Simulation summary

r2SCAN+rVV10 gives La₂GeS in I4₁/amd a K0 of 69 GPa. DFT (PBEsol) predicts that TiIrAgGa in F-43m has a K0 of 186 GPa. DFT-LDA gives manganese monosilicide in Pm3̄m a K0 of 260 GPa. In the lab, MnSi (P213) shows a bulk modulus of 167 GPa (X-ray diffraction in a diamond anvil cell). HSE06 hybrid DFT gives Cd₂RhAl₃ in R3̄m (at 10 GPa) a K0 of 146 GPa. r2SCAN meta-GGA predicts that Sr₄CaB₃N₆ in Im3̄m has a K0 of 85 GPa. r2SCAN meta-GGA gives Sr₂CaNpO₆ in P2₁/c a K0 of 111 GPa. r2SCAN+U gives CoNb₂(P₂O₇)₃ in P2₁/c a K0 of 38 GPa. PET-OMat-S (machine-learned potential) predicts that Mo₂Ru₅ in R3̄m has a K0 of 275 GPa. r2SCAN meta-GGA predicts that ZnAl₁₀O₁₆ in R3m has a K0 of 212 GPa. r2SCAN meta-GGA gives LuGeSi in Cmcm (on the lattice of YGeSi) a K0 of 62 GPa. r2SCAN meta-GGA gives T′-Sm2CuO4 in I4/mmm a K0 of 157 GPa. r2SCAN meta-GGA predicts that TaBeB in I41md has a K0 of 255 GPa.